ZrSnPt3Se10 [P3m1]
functional: vdW-DF3-opt1
ΔHf: -0.57 eV per atom

lithium nitridoferrate(III) (Li3FeN2) [Ibam, #72]
functional: HSE
ΔHf: -0.50 eV per atom

hafnium vanadium tungsten nitride HfVW2N2 [Amm2, #38]
functional: r²SCAN
ΔHf: -0.61 eV per atom

barium calcium oxide BaCa4O5 [C2/m, #12]
functional: WC
remark: doubtful: it includes the strain energy of another functional's geometry
ΔHf: -2.87 eV per atom

antifluorite rubidium(I) oxide
functional: B3LYP
ΔHf: -1.00 eV per atom
lab value: formation enthalpy -330 kJ/mol (antifluorite, 298 K)

Ta-Ag compound TaAg2 [Cmcm, #63]
functional: vdW-DF-C09
remark: doubtful: it includes the strain energy of another functional's geometry
ΔHf: 0.40 eV per atom

Ba-Ca-Zn-In compound BaCa2Zn2In2 [R-3m, #166]
functional: r2SCAN+SOC
remark: doubtful: it includes the strain energy of another functional's geometry
ΔHf: -0.42 eV per atom

SrZrSe3 [Pnma]
functional: SevenNet-l3i5 (machine-learned potential)
ΔHf: -1.61 eV per atom

CaAsN [P2_1/m, #11]
functional: r²SCAN
ΔHf: -0.80 eV per atom

gallium aluminum indium oxide Ga2AlInO4 [R-3m, #166], 2 + 2 superlattice
functional: mBEEF
remark: doubtful: it includes the strain energy of another functional's geometry
ΔHf: -1.73 eV per atom

NaRh2SiP [I4mm, #107]
functional: r²SCAN
ΔHf: -0.78 eV per atom

lithium palladium chromium oxide LiPdCrO4 [Imma, #74]
functional: r2SCAN+U
ΔHf: -1.68 eV per atom

Cu(H2PO2)2 [Pbca]
functional: r2SCAN+rVV10
ΔHf: -1.05 eV per atom

Sb3AsO4F4 [P1, #1]
functional: DFT-LDA
remark: doubtful: it includes the strain energy of another functional's geometry
ΔHf: -1.96 eV per atom

lithium gallium telluride LiGa2Te4 [R-3m, #166], no spin
functional: r2SCAN+rVV10
ΔHf: -0.45 eV per atom

rubidium sodium cerium fluoride Rb3Na2CeF9 [P-3m1, #164]
functional: r²SCAN
ΔHf: -3.30 eV per atom

BiAs7O12 [P1]
functional: rev-vdW-DF2
ΔHf: -1.27 eV per atom

cadmium polonide (CdPo) [F-43m, #216]
functional: HSE06+D3
ΔHf: -0.25 eV per atom

ScU3Co6Ge2 [P3m1]
functional: SevenNet-0 (machine-learned potential)
ΔHf: -0.43 eV per atom

U-Ru-Sn compound URuSn [P-62m, #189]
functional: OFR2
remark: doubtful: it includes the strain energy of another functional's geometry
ΔHf: -0.25 eV per atom

BaRhNp2S4 [Cmcm]
functional: r²SCAN
ΔHf: -1.91 eV per atom

indium gallium germanide InGa2Ge [R-3m, #166]
functional: r²SCAN
ΔHf: 0.12 eV per atom

La-Rh-Ga compound La2RhGa7 [P-4m2, #115]
functional: r²SCAN
ΔHf: -0.66 eV per atom

HfPtS3Se [Pm, #6]
functional: PET-OMAD-S+D3(BJ) (machine-learned potential)
remark: doubtful: it relaxed to a cell whose proportions differ from the given one's by over 8%
ΔHf: -0.99 eV per atom

Li3Ag2AuAt6 [P31m]
functional: PET-MAD-S 1.6 (machine-learned potential)
ΔHf: -0.69 eV per atom

Fe-Co-Ga compound FeCo2Ga [Fm-3m, #225]
functional: WC
remark: doubtful: it includes the strain energy of another functional's geometry
ΔHf: -0.24 eV per atom
lab value: formation enthalpy -103 kJ/mol (at 298 K, by direct synthesis calorimetry)

zirconium orthogermanate (ZrGeO4) [I4_1/a, #88]
functional: r²SCAN
ΔHf: -2.80 eV per atom

Mg-Co-Ni-In compound MgCoNiIn [F-43m, #216]
functional: GGA-PBEsol
ΔHf: -0.07 eV per atom

La5Si3C [P6_3/mcm, #193]
functional: r²SCAN
ΔHf: -0.56 eV per atom

Mn-Ni-Au compound MnNi4Au [F-43m, #216]
functional: r²SCAN
ΔHf: -0.06 eV per atom

barium bismuth bromide Ba2BiBr [R-3m, #166]
functional: GGA-PBEsol
ΔHf: -1.51 eV per atom

Cd2Zn2SF6 [Fd-3m, #227]
functional: r²SCAN
ΔHf: -2.20 eV per atom